DFT results

wurtz-stannite copper zinc silicon sulfide, +0.75% biaxial strain in the (001) plane by DFT-r2SCAN → volume 18 A^3/atom [experiment: unstrained Cu2ZnSiS4 (Pmn21): volume 18.26 Å³/atom (296 K, diffraction)]
NaCd2Cl5 (Cmcm) by r²SCAN+rVV10 shifted to the HSE06 gap → long-wavelength index of refraction 1.74, optical permittivity ε_opt 3.02, refractive index n (λ = 589 nm) 1.77, birefringence Δn at long wavelengths 0.020, 589 nm birefringence 0.022, νd 34
amorphous SbS (atomic ratio Sb:S = 22:78) by r²SCAN+rVV10 (remark: a learned potential made the glass; this method failed its lab check; its conductivities tend to be low) → Allen–Feldman (AF) thermal conductivity at T = 300 K 0.169 W/m·K, heat diffusivity at 300 K 0.122 mm²/s
Sr3Rh4Ge4 (Immm) by DFT-r2SCAN → bare plasma frequency ωpl 3.09 eV, √⟨v_F²⟩ 4.37 ×10⁵ m/s, bulk resistivity × electron mean free path 25.5 ×10⁻¹⁶ Ω m², plasma frequency along the direction where it is lowest 1.91 eV, ωp,max 4.11 eV, ρλ product along the best axis 15.1 ×10⁻¹⁶ Ω m²
BiSnF₅ (#8) by DFT-r2SCAN → volume 16 A^3/atom
LaMg9Rh3 (C2/m) by DFT-r2SCAN → mean atoms-in-molecules (AIM) charge on La 1.17 e, mean atoms-in-molecules (AIM) charge on Mg 1.21 e, mean atoms-in-molecules (AIM) charge on Rh -4.02 e
Ba2UTiS6 (C2/m) by r²SCAN+rVV10 → mean atoms-in-molecules (AIM) charge on Ba 1.54 e, mean atoms-in-molecules (AIM) charge on U 2.10 e, mean atoms-in-molecules (AIM) charge on Ti 1.81 e, mean atoms-in-molecules (AIM) charge on S -1.16 e
Hg₂SeTe (#31), (100)-oriented surface, 9.0 Å film by DFT (LDA) → VBM depth below vacuum 5.3 eV
Rh2Si on AlGaN2(10-10) by DFT-r2SCAN → interfacial energy 1.54 J m-2
ScPt2In (P4/mmm) by DFT-HSE06 → volume 18 A^3/atom
YLuAl2O6 (P-3m1), +2% uniaxial strain along [1-100] by DD-r²SCANH → theoretical Eg^dir 6.849 eV
K₂Au₂NpTe₄ (#12) by r²SCAN+rVV10 → Np spin moment magnitude (with SOC) 3.43 μB, total spin magnetization with SOC 3.29 μB per formula unit
Rb₂GdF₆ (#189) by DFT-r2SCAN → unscreened Drude ħω_p 0.71 eV, lowest principal unscreened plasma frequency 0.31 eV, energy of the lowest-lying plasmon 0.89 eV, optical transparency window width ΔE above the plasmon 0.01 eV, fraction of incident sunlight absorbed by an opaque specimen 89 %, visible light transmittance of a 10 nm film 99 %
Sr2Ir4ZnSb3 (P-4m2) by DFT-r2SCAN → mean atoms-in-molecules (AIM) charge on Sr 1.42 e, mean atoms-in-molecules (AIM) charge on Ir -1.07 e, mean atoms-in-molecules (AIM) charge on Zn 0.40 e, mean atoms-in-molecules (AIM) charge on Sb 0.35 e
Nb₃Fe (#223) by r²SCAN + spin-orbit coupling → Fe orbital moment for magnetization along the a axis 0.050 μB
RhPt₃Al (#63) by DFT-r2SCAN → absorption cross section per unit volume of a small sphere in water from 400 to 700 nm 12 μm²/μm³, absorption cross section per unit volume of a small sphere in water from 700 to 1350 nm 3.2 μm²/μm³